Formula & Symmetry & System & Theory & Remark & Result & observed \\
\hline
Li2SnGeSe4 & Cm & - & r²SCAN+rVV10 & - & electrons per atom (filled shells, Se 4p) 4.7; band centre from the valence band top (filled shells, Se 4p) -2.25 eV & - \\
InAl2Fe3Co6 & No. 71 & -2.25% uniaxial strain along [100] & r2SCAN & - & density of states within about 0.4 eV of the Fermi level 0.470 states/eV per atom; spin polarisation near the Fermi level -21.53 %; largest spin moment on one atom 2.987 μB; energy relative to the unstrained cell 5.001 meV/atom; uniaxial stress, positive in tension -6.042 GPa & - \\
Ti2TaRu4Al & R3m & neutral Ta vacancy, 32-atom cell & HSE12 & - & density of states within about 0.4 eV of the Fermi level 0.338 states/eV per atom & - \\
Ga7Au4Mg3 & No. 12 & - & r2SCAN & - & interband ε2 (3 eV) 12; interband ε2 (5 eV) 3.2 & - \\
InSn & P4/mmm & +2% uniaxial strain along [100], other dimensions held & LDA & without LO-TO splitting & highest zone-center phonon frequency 89 cm⁻¹ & - \\
Zn2IrMgLa & No. 44 & - & r2SCAN & - & reflectance (450 nm) 59 %; reflectance (550 nm) 53 %; reflectance (633 nm) 61 %; reflectance (650 nm) 62 % & - \\
Sn2Rh4YCa & No. 187 & - & HSE06 & doubtful: it includes the strain energy of another functional's geometry & formation energy -0.79 eV per atom & - \\
CuNaC2 & No. 123 & - & PBEsol & - & shear modulus (Hill average) 22.89 GPa; Young's modulus (Hill average) 58.93 GPa; elastic constant C11 42.74 GPa; elastic constant C12 14.53 GPa; elastic constant C13 3.27 GPa & - \\
SrIBr2 & No. 12 & - & r²SCAN+rVV10 & - & energy above hull 71 meV/atom; cohesive energy 3.34 eV/atom; density 3.75 g/cm³; formation energy with spin-orbit coupling -1.743 eV/atom & - \\
orthorhombic Fe2N & - & - & PBEsol & - & computed band gap 0.00 eV & - \\
C12H13N3O5 & No. 2 & - & r²SCAN+rVV10 & - & energy above hull 301 meV/atom; cohesive energy 4.85 eV/atom; density 1.60 g/cm³ & - \\
Sr2YRuO6 & P21/c & (010) surface, ending in O over O and Sr, from the bulk band edges & HSE06 & - & surface electron affinity 4.17 eV & - \\
RuB & P-6m2 & - & PBEsol & - & bulk modulus 333 GPa & bulk modulus = 261 GPa (powder) \\
Bi2O2S & No. 139 & - & r2SCAN & - & distance to the next valence band 0.04 eV & - \\
PtAuAs2 & P-3m1 & - & LDA & - & lowest optical phonon at the zone centre (negative if imaginary) 40.11 cm⁻¹ & - \\
Sn3CaBa4O12 & No. 229 & - & r2SCAN & - & volume 15.0 Å³ per atom & - \\
YAu3 & Pmmn & (001) surface, 10.2 Å film & PBEsol & - & density of states within about 0.2 eV of the Fermi level 0.432 states/eV per atom & - \\
InAu2Mg2Sr & No. 164 & - & r2SCAN & - & volume 23.4 Å³ per atom & - \\
Co4CrZr & No. 216 & - & r2SCAN & - & log moment slope with log volume 0.84; hydrostatic bulk modulus 166 GPa & - \\
Ba2US6 & P42/nmc & - & HSE06 & - & electronic permittivity 7.62; refractive index 2.76; birefringence 0.702; reflectance below the gap 0.219; electronic polarisability 38.3 Å³ per formula unit & - \\
Mn3Ge & No. 194 & Ag_Ge, 25% Ag & TASK & - & density of states within about 0.4 eV of the Fermi level 0.631 states/eV per atom; spin polarisation near the Fermi level -39.50 %; net spin moment of the cell 39.01 μB; largest spin moment on one atom 3.310 μB & - \\
NbTaAsP & No. 1 & Si_P (next to 2 Nb and 4 Ta), 1 in 12 & PBEsol & - & substitution energy 1.53 eV & - \\
RhSi & No. 14 & hole transport & r²SCAN + spin-orbit coupling & The undoped crystal's own electrons and holes change the coefficient by 10 μV/K or more up to 10²⁰ per cm³ at 300 K, up to 10²¹ at 600 K and up to 10²¹ at 900 K, and the second set's often at heavier doping and lower temperature too. Those values, of which some even have their sign reversed, hang on the overlap, and on giving electrons and holes the same relaxation time. HSE06 gives these bands no gap & Seebeck coefficient at 600 K (doping 1e+18 per cm³) -14 μV/K; Seebeck coefficient at 600 K (doping 1e+19 per cm³) -14 μV/K; Seebeck coefficient at 600 K (doping 1e+20 per cm³) -8 μV/K; Seebeck coefficient at 600 K (doping 1e+21 per cm³) 30 μV/K & - \\
RhCa3Ba & No. 51 & - & r2SCAN & - & site moments (Ba) 0.10 μB; site moments (Rh) 0.08 μB & - \\